| crystal | symmetry | system | method | remark | result | measured |
|---|---|---|---|---|---|---|
| orthorhombic Au1 Ga3 Sr2 | Pmm2, orthorhombic | - | r²SCAN | - | bulk modulus K 49 GPa | - |
| tetragonal ordered ZnSe0.5S0.5 | P-4m2, tetragonal | temperature: 300, mass of: Se, mass: 32.1 | Boltzmann equation in the hybrid HSE06, with Se's mass set to 32.1 | - | average lattice thermal conductivity at 300 K from the Boltzmann transport equation (HSE06, mass of one element changed) 27.35 W m⁻¹ K⁻¹; largest principal value of the HSE06 BTE lattice thermal conductivity tensor at 300 K after mass substitution on one element 27.44 W m⁻¹ K⁻¹; HSE06 Boltzmann-transport lattice thermal conductivity κl along the poorest-conducting direction at 300 K after mass substitution on one element 27.16 W m⁻¹ K⁻¹; κph along the most conductive direction divided by κph along the least conductive at 300 K (Peierls–Boltzmann equation, HSE06, one element's mass artificially changed) 1.01; isotopically pure κ_lat at 300 K (orientational average, phonon BTE, HSE06, mass substitution on one element) 29.85 W m⁻¹ K⁻¹; mean frequency-normalised phonon broadening at 300 K from HSE06 Boltzmann transport with one element's atomic mass artificially changed 1.97 % | - |
| rhombohedral Ca5 Cd1 Ni1 Se7 | R3m, rhombohedral | - | r²SCAN | - | atomic volume 24.1 Å3/atom | - |
| monoclinic La11 Ni4 Si6 | C2/m, monoclinic | - | r²SCAN | - | atomic volume 26.0 Å3/atom | - |
| tetragonal ordered AcW0.5Mo0.5N3 | P4mm, tetragonal | - | r²SCAN | - | total DOS at the Fermi energy calculated with SOC 0.11 per eV per atom | - |
| cubic ordered NbRhSb0.25P0.75 | P-43m, cubic | - | PBEsol | - | bulk modulus K 190 GPa | - |
| monoclinic lutetium disilicate | C2/m, monoclinic | at 12 GPa | r²SCAN+rVV10 | - | atomic volume 11.6 Å3/atom | Lu2Si2O7 (C2/m) at ambient pressure: volume = 12.51 Å³/atom (293 K, diffraction) |
| tetragonal Ca1 La2 Rh4 Sn3 | P-4m2, tetragonal | - | r²SCAN | - | electronic density of states at the Fermi level N(EF) 0.66 per eV per atom | - |
| triclinic Bi1 Nb1 O6 Ti1 | P1, triclinic | - | r²SCAN | signs depend on the cell's orientation | second-order nonlinear coefficient d33 -0.85 pm/V; second-order nonlinear coefficient d23 -0.50 pm/V; second-order nonlinear coefficient d12 -0.32 pm/V; second-order nonlinear coefficient d13 0.08 pm/V | - |
| rhombohedral As1 Mg2 Pt3 | R-3m, rhombohedral | - | r²SCAN | - | elastic stiffness C11 254 GPa; elastic stiffness C12 99.9 GPa; elastic stiffness C13 96.0 GPa; elastic stiffness C33 289 GPa; elastic stiffness C44 39.1 GPa; elastic stiffness C14 9.0 GPa | - |
| hexagonal K1 O12 Se2 V3 | P6_3, hexagonal | - | r²SCAN | - | bulk/shear modulus ratio 1.59; speed of sound (longitudinal) 4.06 km/s; S-wave velocity VS 2.38 km/s; mean sound velocity vm 2.63 km/s; Debye temperature (ΘD) 325 K; lower limit of lattice thermal conductivity 0.84 W m⁻¹ K⁻¹ | - |
| Na3PbF7 | Cm | - | r²SCAN | - | splitting of the top two valence bands 0.05 eV | - |
| Ti4C2PSe | P-6m2 | - | PBEsol | - | atomic volume 12.6 Å3/atom | - |
| rhombohedral Mg1 Ni4 O8 | R-3m, rhombohedral | - | r²SCAN+U | - | atomic volume 10.4 Å3/atom | - |
| cubic Li1 Mo1 Ti1 Zr1 | F-43m, cubic | - | rev-vdW-DF2 | doubtful: it includes the strain energy of another functional's geometry | formation enthalpy 0.08 eV atom⁻¹ | - |
| orthorhombic Co3 Fe1 Mn4 | Immm, orthorhombic | - | r²SCAN | - | maximum local magnetic moment 3.27 Bohr magnetons; volume magnetization μ0M 0.00 T; spin polarization ratio at the Fermi energy (absolute value) 0.00 %; magnetic energy difference ΔE = E_other − EFM (lowest-energy other order) -126 meV per magnetic atom | - |
| B2 W0.5Mo0.5 (1 1 1) | Pm-3m, cubic | top layer a half layer of Mo, then W | r²SCAN | - | workfunction 4.02 eV | - |
| ZrTiCu2 | Fm-3m | - | r²SCAN | - | electronic density of states at the Fermi level N(EF) 0.51 per eV per atom | - |
| AgCuScSe3 | Cmcm | - | r²SCAN+rVV10 | - | reflectance at 450 nm 36 %; reflectance at 550 nm 29 %; reflectance at 633 nm 23 %; reflectance at 650 nm 22 % | - |
| cubic CaSe (100)/tetragonal AgGaS2 (101) interface | - | - | r²SCAN+rVV10 | - | ideal work of separation 0.512 J m-2; shortest nearest-neighbor distance across the interface 2.63 angstrom; interface dipole Δ -1.14 eV | - |
| Tl-2212 (TBCCO-2212) | - | - | PBE0 | - | Debye temperature (ΘD) 346 K | Debye temperature = 254 K (Tl-2212, polycrystal, calorimetric, low-temperature limit, low-temperature specific heat) |
| tetragonal Al1 Cu2 Zn1 | P4/mmm, tetragonal | - | r²SCAN | - | reflectance at 450 nm 65 %; reflectance at 550 nm 61 %; reflectance at 633 nm 56 %; reflectance at 650 nm 55 % | - |
| Al0.8125Ga0.1875As0.25P0.75–Al0.9375In0.0625P heterointerface, strained to Al0.9375In0.0625P (001) | - | - | HSE06 + SOC | - | electron barrier from the first layer into the second layer -0.109 eV; hole barrier from the first layer into the second layer 0.252 eV; calculated energy gap of the first layer 2.086 eV; calculated energy gap of the second layer 2.228 eV | - |
| orthorhombic La2 Te5 Y1 Zn1 | Cmc2_1, orthorhombic | - | r²SCAN+rVV10 | - | (ρλ)_max (worst transport axis) 266 ×10⁻¹⁶ Ω m² | - |
| triclinic Ba4 Ge1 In1 | P-1, triclinic | - | r²SCAN | - | formation enthalpy -0.49 eV atom⁻¹ | - |
| cubic CoGa (110)/tetragonal RuIn3 (101) interface | - | - | r²SCAN+rVV10 | - | shortest nearest-neighbor distance across the interface 2.43 angstrom; interface dipole Δ 0.93 eV | - |
| tetragonal Mo1 Nb1 W1 | I4mm, tetragonal | - | r²SCAN | - | total DOS at the Fermi energy calculated with SOC 0.37 per eV per atom | - |
| orthorhombic Al1 As1 S4 | P222, orthorhombic | - | r²SCAN+rVV10 | - | mean net atomic charge of Al from Bader analysis 2.35 e; mean net atomic charge of As from Bader analysis 1.19 e; mean net atomic charge of S from Bader analysis -0.88 e | - |
| orthorhombic H4 Pd1 Sr1 | Immm, orthorhombic | +3% shear strain between [001] and [100] | PET-OMAD-S (machine-learned potential) | without LO-TO splitting | highest Γ-point phonon frequency 1920 cm⁻¹ | - |
| Ag2SnSSe2 | Cmc21 | (010) surface, 7.2 Å film | r²SCAN+rVV10 | - | surface energy γ 0.27 J m-2 | - |
| amorphous Ti–Zr–Cu (70 at.% Ti, 22 at.% Zr and 8 at.% Cu) | - | - | r²SCAN | a learned potential made the glass | mass density (ρ) 5.35 g/cc | - |
| orthorhombic Co1 Ge1 Na2 O4 | Pmn2_1, orthorhombic | - | derived from displacements and Berry phases for the dielectric response (r²SCAN+U) | - | mean polar phonon frequency 329 cm⁻¹ | - |